Computed values

1. CaMg3 (space group P6_3/mmc, No. 194): PET-OMAD-S (machine-learned potential) lowest optical phonon at the zone centre (negative if imaginary) 73.25 cm⁻¹, mean linear thermal expansion coefficient at 300 K 25.39 10⁻⁶/K, thermal expansion coefficient across the c axis at 300 K 41.06 10⁻⁶/K, thermal expansion coefficient along the c axis at 300 K -5.947 10⁻⁶/K, mean Grüneisen parameter at 300 K 1.474, heat capacity at constant pressure at 300 K 98.40 J/(mol K)
2. Ta3B2 (space group P4/mbm, No. 127): PET-OMAD-S (machine-learned potential) lowest optical phonon at the zone centre (negative if imaginary) 142.8 cm⁻¹, mean linear thermal expansion coefficient at 300 K 5.830 10⁻⁶/K, mean Grüneisen parameter at 300 K 1.590, heat capacity at constant pressure at 300 K 102.30 J/(mol K), entropy at 298.15 K 113.95 J/(mol K)
3. Mg3SSe2 (space group Immm): PET-OMAD-S (machine-learned potential) lowest optical phonon at the zone centre (negative if imaginary) 101.6 cm⁻¹, mean linear thermal expansion coefficient at 300 K 19.15 10⁻⁶/K, mean Grüneisen parameter at 300 K 1.878, heat capacity at constant pressure at 300 K 144.30 J/(mol K), entropy at 298.15 K 188.34 J/(mol K)
4. CaPd2As2 (space group I4/mmm, No. 139): PBEsol lowest optical phonon at the zone centre (negative if imaginary) 43.34 cm⁻¹, mean linear thermal expansion coefficient at 300 K 16.43 10⁻⁶/K, mean Grüneisen parameter at 300 K 2.273, heat capacity at constant pressure at 300 K 125.20 J/(mol K), entropy at 298.15 K 202.95 J/(mol K); vs lab value: heat capacity 123 J/(mol K) (300 K, relaxation calorimetry)
5. Ti2TaN3 (space group I4/mmm, No. 139): PBEsol lowest optical phonon at the zone centre (negative if imaginary) 140.8 cm⁻¹, mean linear thermal expansion coefficient at 300 K 6.936 10⁻⁶/K, mean Grüneisen parameter at 300 K 2.018, heat capacity at constant pressure at 300 K 116.94 J/(mol K), entropy at 298.15 K 116.52 J/(mol K)
6. W3Ru (space group Pm-3n, No. 223): PBEsol lowest optical phonon at the zone centre (negative if imaginary) 69.63 cm⁻¹, mean linear thermal expansion coefficient at 300 K 5.918 10⁻⁶/K, mean Grüneisen parameter at 300 K 2.176, heat capacity at constant pressure at 300 K 99.36 J/(mol K), entropy at 298.15 K 149.48 J/(mol K)
7. Ta3Te (space group Pm-3n): PBEsol lowest optical phonon at the zone centre (negative if imaginary) 89.03 cm⁻¹, mean linear thermal expansion coefficient at 300 K 8.101 10⁻⁶/K, mean Grüneisen parameter at 300 K 2.116, heat capacity at constant pressure at 300 K 99.08 J/(mol K), entropy at 298.15 K 152.76 J/(mol K)
8. cubic BaNbO3, P = 15 GPa: r²SCAN lowest optical phonon at the zone centre (negative if imaginary) 160.1 cm⁻¹, mean linear thermal expansion coefficient at 300 K 4.280 10⁻⁶/K, mean Grüneisen parameter at 300 K 1.263, heat capacity at constant pressure at 300 K 98.75 J/(mol K), entropy at 298.15 K 99.60 J/(mol K)
9. In4P2AsSb (space group P-42m, No. 111): PBEsol lowest optical phonon at the zone centre (negative if imaginary) 45.20 cm⁻¹, mean linear thermal expansion coefficient at 300 K 4.371 10⁻⁶/K, mean Grüneisen parameter at 300 K 0.535, heat capacity at constant pressure at 300 K 187.60 J/(mol K), entropy at 298.15 K 300.72 J/(mol K)
10. Ti2S (space group P-3m1, No. 164): PET-OMAD-S (machine-learned potential) lowest optical phonon at the zone centre (negative if imaginary) 210.4 cm⁻¹, mean linear thermal expansion coefficient at 300 K 9.025 10⁻⁶/K, thermal expansion coefficient across the c axis at 300 K 9.375 10⁻⁶/K, thermal expansion coefficient along the c axis at 300 K 8.325 10⁻⁶/K, mean Grüneisen parameter at 300 K 1.438, heat capacity at constant pressure at 300 K 65.43 J/(mol K); vs lab value: Ti2S (η): linear thermal expansion coefficient 10.5 10⁻⁶/K (293 K)
11. Cd2SeTe (space group I-42d): r²SCAN lowest optical phonon at the zone centre (negative if imaginary) 38.34 cm⁻¹, mean linear thermal expansion coefficient at 300 K 4.675 10⁻⁶/K, mean Grüneisen parameter at 300 K 0.510, heat capacity at constant pressure at 300 K 97.16 J/(mol K), entropy at 298.15 K 182.04 J/(mol K)
12. Nb3Ni (space group Pm-3n, No. 223): r²SCAN lowest optical phonon at the zone centre (negative if imaginary) 119.8 cm⁻¹, mean linear thermal expansion coefficient at 300 K 6.713 10⁻⁶/K, mean Grüneisen parameter at 300 K 1.548, heat capacity at constant pressure at 300 K 98.60 J/(mol K), entropy at 298.15 K 136.96 J/(mol K)
13. PtCu3 (space group I4/mmm, No. 139): r²SCAN lowest optical phonon at the zone centre (negative if imaginary) 92.77 cm⁻¹, mean linear thermal expansion coefficient at 300 K 12.21 10⁻⁶/K, mean Grüneisen parameter at 300 K 2.195, heat capacity at constant pressure at 300 K 97.80 J/(mol K), entropy at 298.15 K 137.12 J/(mol K)
14. Cu3In (space group Pm-3m, No. 221): PET-OMAD-S (machine-learned potential) lowest optical phonon at the zone centre (negative if imaginary) 114.3 cm⁻¹, mean linear thermal expansion coefficient at 300 K 18.77 10⁻⁶/K, mean Grüneisen parameter at 300 K 2.235, heat capacity at constant pressure at 300 K 99.92 J/(mol K), entropy at 298.15 K 155.00 J/(mol K)
15. MgO (space group P42/mnm): PBEsol lowest optical phonon at the zone centre (negative if imaginary) 103.5 cm⁻¹, mean electronic relative permittivity 2.946, mean linear thermal expansion coefficient at 300 K 4.929 10⁻⁶/K, mean Grüneisen parameter at 300 K 0.667, heat capacity at constant pressure at 300 K 36.56 J/(mol K), entropy at 298.15 K 30.18 J/(mol K); vs lab value: MgO (Fm-3m): electronic permittivity 3.01, linear thermal expansion coefficient 13.5 10⁻⁶/K (mean value), Grüneisen parameter 1.52 (295 K, from measured expansion), heat capacity 37.15 J/(mol K) (single crystal, 298 K, macrocrystal), standard entropy 26.94 J/(mol K) (298.15 K)
16. hafnium germanate (HfGeO4) (space group Pmmm, No. 47): r²SCAN lowest optical phonon at the zone centre (negative if imaginary) 57.84 cm⁻¹, mean linear thermal expansion coefficient at 300 K 4.088 10⁻⁶/K, mean Grüneisen parameter at 300 K 1.005, heat capacity at constant pressure at 300 K 111.60 J/(mol K), entropy at 298.15 K 109.80 J/(mol K)
17. YGaAl2N4 (space group Cm, No. 8): PET-OMAD-S (machine-learned potential) lowest optical phonon at the zone centre (negative if imaginary) 118.3 cm⁻¹, mean linear thermal expansion coefficient at 300 K 3.363 10⁻⁶/K, mean Grüneisen parameter at 300 K 0.653, heat capacity at constant pressure at 300 K 142.40 J/(mol K), entropy at 298.15 K 129.20 J/(mol K)
18. NbIrSi (space group F-43m, No. 216): PET-OMAD-S (machine-learned potential) lowest optical phonon at the zone centre (negative if imaginary) 226.3 cm⁻¹, mean linear thermal expansion coefficient at 300 K 7.365 10⁻⁶/K, mean Grüneisen parameter at 300 K 1.869, heat capacity at constant pressure at 300 K 68.79 J/(mol K), entropy at 298.15 K 84.69 J/(mol K)
19. MgScCu2 (space group P6_3/mmc, No. 194): r²SCAN lowest optical phonon at the zone centre (negative if imaginary) 99.20 cm⁻¹, mean linear thermal expansion coefficient at 300 K 14.55 10⁻⁶/K, mean Grüneisen parameter at 300 K 1.578, heat capacity at constant pressure at 300 K 97.48 J/(mol K), entropy at 298.15 K 133.16 J/(mol K)
20. zirconium monotelluride (ZrTe) (space group P4/nmm, No. 129): r²SCAN lowest optical phonon at the zone centre (negative if imaginary) 53.44 cm⁻¹, mean linear thermal expansion coefficient at 300 K 16.01 10⁻⁶/K, thermal expansion coefficient across the c axis at 300 K 9.104 10⁻⁶/K, thermal expansion coefficient along the c axis at 300 K 29.83 10⁻⁶/K, mean Grüneisen parameter at 300 K 0.786, heat capacity at constant pressure at 300 K 48.46 J/(mol K)
21. ordered InAs0.5Sb0.5 (space group P-4m2, No. 115): PBEsol lowest optical phonon at the zone centre (negative if imaginary) 40.96 cm⁻¹, mean linear thermal expansion coefficient at 300 K 5.221 10⁻⁶/K, mean Grüneisen parameter at 300 K 0.594, heat capacity at constant pressure at 300 K 48.16 J/(mol K), entropy at 298.15 K 84.16 J/(mol K)
22. RuGa2 (space group I4/mmm): PBEsol lowest optical phonon at the zone centre (negative if imaginary) 179.1 cm⁻¹, mean linear thermal expansion coefficient at 300 K 10.33 10⁻⁶/K, thermal expansion coefficient across the c axis at 300 K 9.217 10⁻⁶/K, thermal expansion coefficient along the c axis at 300 K 12.57 10⁻⁶/K, mean Grüneisen parameter at 300 K 1.998, heat capacity at constant pressure at 300 K 71.49 J/(mol K); vs lab value: RuGa2 (Fddd): heat capacity 72.15 J/(mol K) (polycrystal, 300 K, laser flash)
23. W3Ta (space group Pm-3n, No. 223): PET-OMAD-S (machine-learned potential) lowest optical phonon at the zone centre (negative if imaginary) 97.39 cm⁻¹, mean linear thermal expansion coefficient at 300 K 4.967 10⁻⁶/K, mean Grüneisen parameter at 300 K 1.649, heat capacity at constant pressure at 300 K 96.20 J/(mol K), entropy at 298.15 K 141.52 J/(mol K)
24. tantalum(V) oxide (Ta2O5) (space group Cmmm, No. 65), P = 1.5 GPa: PET-OMAD-S (machine-learned potential) lowest optical phonon at the zone centre (negative if imaginary) 21.55 cm⁻¹, mean linear thermal expansion coefficient at 300 K -1.477 10⁻⁶/K, mean Grüneisen parameter at 300 K -0.434, heat capacity at constant pressure at 300 K 133.35 J/(mol K), entropy at 298.15 K 145.25 J/(mol K); vs lab value: Ta2O5 (phase not stated) at ambient pressure: heat capacity 135.05 J/(mol K) (298.15 K); Ta2O5 (β (orthorhombic)) at ambient pressure: linear thermal expansion coefficient 3.6 10⁻⁶/K (296 K); Ta2O5 (β) at ambient pressure: standard entropy 143.1 J/(mol K) (298 K)